DFT results

monoclinic ZrSe₂ (P2₁/m) / PET-OMAD-S (machine-learned potential) / min. optical phonon freq. at Γ (imag. as negative) 76.57 cm^-1 / αV/3 (300 K) 9.096 ppm/°C / Gruneisen gamma at 300 K 1.041 / constant-pressure heat capacity (Cp) at 300 K 71.79 J/(mol K) / S_298.15 105.99 J/(mol K)
trigonal HgSbP (P3m1) / PBEsol / min. optical phonon freq. at Γ (imag. as negative) 72.27 cm^-1 / αV/3 (300 K) 21.39 ppm/°C / Gruneisen gamma at 300 K 1.704 / constant-pressure heat capacity (Cp) at 300 K 75.12 J/(mol K) / S_298.15 133.98 J/(mol K)
orthorhombic MgSe₂ (Pnnm) / PBEsol / min. optical phonon freq. at Γ (imag. as negative) 42.36 cm^-1 / αV/3 (300 K) 9.691 ppm/°C / Gruneisen gamma at 300 K 0.888 / constant-pressure heat capacity (Cp) at 300 K 70.77 J/(mol K) / S_298.15 105.21 J/(mol K)
A15 Mo / PBEsol / min. optical phonon freq. at Γ (imag. as negative) 121.9 cm^-1 / αV/3 (300 K) 4.904 ppm/°C / Gruneisen gamma at 300 K 1.598 / constant-pressure heat capacity (Cp) at 300 K 23.93 J/(mol K) / S_298.15 30.18 J/(mol K); vs observed: Mo (Im-3m): Grüneisen parameter = 1.52, heat capacity = 24.1 J/(mol K) (298.15 K, evaluated compilation), standard entropy = 28.56 J/(mol K) (298 K); Mo (bcc, Im-3m): linear thermal expansion coefficient = 5.1 10⁻⁶/K (293 K)
trigonal YMg₂As₂ (P-3m1) / PBEsol / min. optical phonon freq. at Γ (imag. as negative) 126.9 cm^-1 / αV/3 (300 K) 12.84 ppm/°C / Gruneisen gamma at 300 K 1.493 / constant-pressure heat capacity (Cp) at 300 K 119.30 J/(mol K) / S_298.15 162.75 J/(mol K)
cubic RuWTa₂ (Fm-3m) / r2SCAN / min. optical phonon freq. at Γ (imag. as negative) 165.9 cm^-1 / αV/3 (300 K) 5.070 ppm/°C / Gruneisen gamma at 300 K 1.673 / constant-pressure heat capacity (Cp) at 300 K 96.04 J/(mol K) / S_298.15 130.72 J/(mol K)
MoRh2Al (P4/mmm) / PET-OMAD-S (machine-learned potential) / min. optical phonon freq. at Γ (imag. as negative) 140.5 cm^-1 / αV/3 (300 K) 9.038 ppm/°C / Gruneisen gamma at 300 K 2.266 / constant-pressure heat capacity (Cp) at 300 K 92.96 J/(mol K) / S_298.15 114.16 J/(mol K)
Y3InO (Pm-3m) / PBEsol / min. optical phonon freq. at Γ (imag. as negative) 114.2 cm^-1 / αV/3 (300 K) 11.25 ppm/°C / Gruneisen gamma at 300 K 1.633 / constant-pressure heat capacity (Cp) at 300 K 119.30 J/(mol K) / S_298.15 168.45 J/(mol K)
cubic SnAgLi₂ (F-43m) / PBEsol / min. optical phonon freq. at Γ (imag. as negative) 127.4 cm^-1 / αV/3 (300 K) 21.78 ppm/°C / Gruneisen gamma at 300 K 1.591 / constant-pressure heat capacity (Cp) at 300 K 94.60 J/(mol K) / S_298.15 130.88 J/(mol K)
cubic RuMg₂H₆ (Fm-3m) / PBEsol / min. optical phonon freq. at Γ (imag. as negative) 184.2 cm^-1 / αV/3 (300 K) 20.92 ppm/°C / Gruneisen gamma at 300 K 1.901 / constant-pressure heat capacity (Cp) at 300 K 119.16 J/(mol K) / S_298.15 107.10 J/(mol K)
cubic ZrS₂ (Fd-3m) / PBEsol / min. optical phonon freq. at Γ (imag. as negative) 59.91 cm^-1 / αV/3 (300 K) 10.44 ppm/°C / Gruneisen gamma at 300 K 0.787 / constant-pressure heat capacity (Cp) at 300 K 68.28 J/(mol K) / S_298.15 85.77 J/(mol K); vs observed: ZrS2 (P-3m1): linear thermal expansion coefficient = 11.7 10⁻⁶/K (300 to 1273 K), heat capacity = 68.8 J/(mol K) (298 K), standard entropy = 18.7 cal/(mol K) (298 K)
hexagonal BaSe (P6₃/mmc) / r2SCAN / min. optical phonon freq. at Γ (imag. as negative) 74.17 cm^-1 / αV/3 (300 K) 14.67 ppm/°C / linear thermal expansivity normal to the c-axis at 300 K 14.81 ppm/°C / c-axis coefficient of thermal expansion (CTE) at 300 K 14.40 ppm/°C / Gruneisen gamma at 300 K 1.456 / constant-pressure heat capacity (Cp) at 300 K 49.86 J/(mol K)
TiTaW2 (F-43m) / r2SCAN / min. optical phonon freq. at Γ (imag. as negative) 141.9 cm^-1 / αV/3 (300 K) 5.935 ppm/°C / Gruneisen gamma at 300 K 1.675 / constant-pressure heat capacity (Cp) at 300 K 98.32 J/(mol K) / S_298.15 138.32 J/(mol K)
SnSi7 (Pmm2) / r2SCAN / min. optical phonon freq. at Γ (imag. as negative) 87.68 cm^-1 / αV/3 (300 K) 3.280 ppm/°C / Gruneisen gamma at 300 K 0.548 / constant-pressure heat capacity (Cp) at 300 K 164.00 J/(mol K) / S_298.15 171.92 J/(mol K)
trigonal InSc₂N₃ (P-3m1) / PET-OMAD-S (machine-learned potential) / min. optical phonon freq. at Γ (imag. as negative) 124.6 cm^-1 / αV/3 (300 K) 8.914 ppm/°C / linear thermal expansivity normal to the c-axis at 300 K 7.017 ppm/°C / c-axis coefficient of thermal expansion (CTE) at 300 K 12.71 ppm/°C / Gruneisen gamma at 300 K 1.846 / constant-pressure heat capacity (Cp) at 300 K 120.48 J/(mol K)
cubic AlMoTaTi (F-43m) / PBEsol / min. optical phonon freq. at Γ (imag. as negative) 159.6 cm^-1 / αV/3 (300 K) 6.993 ppm/°C / Gruneisen gamma at 300 K 1.599 / constant-pressure heat capacity (Cp) at 300 K 93.64 J/(mol K) / S_298.15 118.36 J/(mol K)
tetragonal Fe₂SrPAs (I4mm) / r2SCAN / min. optical phonon freq. at Γ (imag. as negative) 115.7 cm^-1 / αV/3 (300 K) 11.08 ppm/°C / Gruneisen gamma at 300 K 1.292 / constant-pressure heat capacity (Cp) at 300 K 114.35 J/(mol K) / S_298.15 140.70 J/(mol K)
tetragonal Ag₂MgSiS₄ (I-42m) / r2SCAN / min. optical phonon freq. at Γ (imag. as negative) 49.42 cm^-1 / αV/3 (300 K) 5.087 ppm/°C / Gruneisen gamma at 300 K 0.583 / constant-pressure heat capacity (Cp) at 300 K 176.72 J/(mol K) / S_298.15 258.48 J/(mol K)
tetragonal SiSe₂ (I-42d) / r2SCAN / min. optical phonon freq. at Γ (imag. as negative) 71.55 cm^-1 / αV/3 (300 K) 10.27 ppm/°C / Gruneisen gamma at 300 K 0.521 / constant-pressure heat capacity (Cp) at 300 K 66.69 J/(mol K) / S_298.15 96.18 J/(mol K); vs observed: SiSe2 (phase not stated): standard entropy = 94.2 J/(mol K) (298 K)
B5N4P (I-4) / PET-OMAD-S (machine-learned potential) / min. optical phonon freq. at Γ (imag. as negative) 478.9 cm^-1 / αV/3 (300 K) 2.724 ppm/°C / linear thermal expansivity normal to the c-axis at 300 K 1.929 ppm/°C / c-axis coefficient of thermal expansion (CTE) at 300 K 4.314 ppm/°C / Gruneisen gamma at 300 K 0.947 / constant-pressure heat capacity (Cp) at 300 K 105.6 J/(mol K)
orthorhombic MgCa₂PAs (Cmc2₁) / r2SCAN / min. optical phonon freq. at Γ (imag. as negative) 99.86 cm^-1 / αV/3 (300 K) 12.36 ppm/°C / Gruneisen gamma at 300 K 1.197 / constant-pressure heat capacity (Cp) at 300 K 116.60 J/(mol K) / S_298.15 149.15 J/(mol K)
VSe (P-6m2) / PET-OMAD-S (machine-learned potential) / min. optical phonon freq. at Γ (imag. as negative) 299.0 cm^-1 / αV/3 (300 K) 10.60 ppm/°C / linear thermal expansivity normal to the c-axis at 300 K 11.29 ppm/°C / c-axis coefficient of thermal expansion (CTE) at 300 K 9.222 ppm/°C / Gruneisen gamma at 300 K 1.818 / constant-pressure heat capacity (Cp) at 300 K 46.08 J/(mol K)
tetragonal MgBaPF (P4/nmm) / PBEsol / min. optical phonon freq. at Γ (imag. as negative) 79.38 cm^-1 / αV/3 (300 K) 14.96 ppm/°C / Gruneisen gamma at 300 K 1.306 / constant-pressure heat capacity (Cp) at 300 K 93.00 J/(mol K) / S_298.15 120.12 J/(mol K)
monoclinic HfSnSi₂O₈ (C2/m) / r2SCAN / min. optical phonon freq. at Γ (imag. as negative) 101.0 cm^-1 / αV/3 (300 K) 4.186 ppm/°C / Gruneisen gamma at 300 K 1.173 / constant-pressure heat capacity (Cp) at 300 K 204.2 J/(mol K) / S_298.15 167.4 J/(mol K)
tetragonal Zr₂N₂O (I4/mmm) / PBEsol / min. optical phonon freq. at Γ (imag. as negative) 164.2 cm^-1 / Gruneisen gamma at 300 K 0.126 / constant-pressure heat capacity (Cp) at 300 K 93.30 J/(mol K) / S_298.15 94.45 J/(mol K)
hexagonal NbNaO₂ (P6₃/mmc) / PBEsol / min. optical phonon freq. at Γ (imag. as negative) 59.82 cm^-1 / αV/3 (300 K) 9.484 ppm/°C / linear thermal expansivity normal to the c-axis at 300 K 7.227 ppm/°C / c-axis coefficient of thermal expansion (CTE) at 300 K 14.00 ppm/°C / Gruneisen gamma at 300 K 1.469 / constant-pressure heat capacity (Cp) at 300 K 78.32 J/(mol K)
orthorhombic AuLaOS (Cmme) / r2SCAN / min. optical phonon freq. at Γ (imag. as negative) 41.83 cm^-1 / αV/3 (300 K) 11.32 ppm/°C / Gruneisen gamma at 300 K 1.466 / constant-pressure heat capacity (Cp) at 300 K 91.52 J/(mol K) / S_298.15 132.16 J/(mol K)
alpha-CdSO4 (Pmn21), at 4 GPa / PBEsol / min. optical phonon freq. at Γ (imag. as negative) 61.48 cm^-1 / αV/3 (300 K) 9.977 ppm/°C / Gruneisen gamma at 300 K 1.146 / constant-pressure heat capacity (Cp) at 300 K 101.58 J/(mol K) / S_298.15 121.68 J/(mol K); vs observed: CdSO4 (Pmn21) at ambient pressure: heat capacity = 99.6 J/(mol K) (298.15 K, calorimetry); CdSO4 (orthorhombic, Pmn21) at ambient pressure: standard entropy = 123 J/(mol K) (298 K)
tetragonal AlCu₂BSe₄ (I-4) / r2SCAN / min. optical phonon freq. at Γ (imag. as negative) 71.37 cm^-1 / αV/3 (300 K) 8.874 ppm/°C / Gruneisen gamma at 300 K 1.167 / constant-pressure heat capacity (Cp) at 300 K 178.40 J/(mol K) / S_298.15 239.76 J/(mol K)
SrIn2H2 (P-3m1) / PBEsol / min. optical phonon freq. at Γ (imag. as negative) 83.59 cm^-1 / αV/3 (300 K) 24.57 ppm/°C / Gruneisen gamma at 300 K 1.594 / constant-pressure heat capacity (Cp) at 300 K 98.40 J/(mol K) / S_298.15 150.85 J/(mol K)
orthorhombic ordered Mg₀.₇₅Hg₀.₂₅O (Cmmm) / PBEsol / min. optical phonon freq. at Γ (imag. as negative) 98.44 cm^-1 / αV/3 (300 K) 13.62 ppm/°C / Gruneisen gamma at 300 K 1.921 / constant-pressure heat capacity (Cp) at 300 K 42.24 J/(mol K) / S_298.15 42.78 J/(mol K)
MgCd3Te4 (I-42m) / PET-OMAD-S (machine-learned potential) / min. optical phonon freq. at Γ (imag. as negative) 35.07 cm^-1 / αV/3 (300 K) 5.685 ppm/°C / Gruneisen gamma at 300 K 0.554 / constant-pressure heat capacity (Cp) at 300 K 193.68 J/(mol K) / S_298.15 367.04 J/(mol K)